Experimental results

composition, source, unit-cell volume
"Yb3Al5O12 (Ia-3d, 160 atoms per cell, 293 K, diffraction)", measured, "1702 Å³, or 10.64 Å³ per atom"
"Si3N4 (hexagonal, P63/m, 14 atoms per cell, 298 K, hexagonal form with the shorter c axis)", measured, "145.9 Å³, or 10.42 Å³ per atom"
"CsRe3S4Br2 (P21/c, 40 atoms per cell, diffraction)", measured, "1060 Å³, or 26.49 Å³ per atom"
"CaHg3 (Ni3Sn type, P63/mmc, 8 atoms per cell)", measured, "191.4 Å³, or 23.92 Å³ per atom"